DFT results

ordered CdS₀.₂₅Se₀.₇₅ (Pm, #6)
functional: HISS
volume per atom: 27.6 Å^3/atom

ordered Mg₀.₂Cd₀.₄Zn₀.₄Se (R3m, #160)
functional: GGA-PBEsol
volume per atom: 25.3 Å^3/atom

rock salt LaSb
functional: BEEF-vdW
volume per atom: 35.7 Å^3/atom
experimental value: volume 33.93 Å³/atom (diffraction)

Cs2SeBr4 (I4/mmm)
functional: r2SCAN+rVV10
volume per atom: 41.2 Å^3/atom

CdS₂SeZn₂ (Imm2, #44)
functional: r2SCAN+D4
volume per atom: 22.1 Å^3/atom

ScGaAlN3 (Imm2)
functional: r²SCAN
volume per atom: 9.7 Å^3/atom

Cl₃Np (P6₃/m, #176)
functional: r2SCAN+U
volume per atom: 26.0 Å^3/atom
experimental value: volume 25.36 Å³/atom (diffraction)

Mg7CrSn4N12 (Pmn21)
functional: r²SCAN
volume per atom: 13.2 Å^3/atom

PSi₂Ti₆ (P6̄2m, #189)
functional: r²SCAN
volume per atom: 15.3 Å^3/atom

Li₅O₁₆Ti₈ (P1, #1)
functional: r²SCAN
volume per atom: 9.6 Å^3/atom

wurtzite ZnS (P63mc), at 4 GPa
functional: Stillinger-Weber (force field)
volume per atom: 19.0 Å^3/atom
experimental value: ZnS (P63mc) at ambient pressure: volume 19.81 Å³/atom (diffraction)

CoLa₄Pt₃ (Pmm2, #25)
functional: r²SCAN
volume per atom: 24.7 Å^3/atom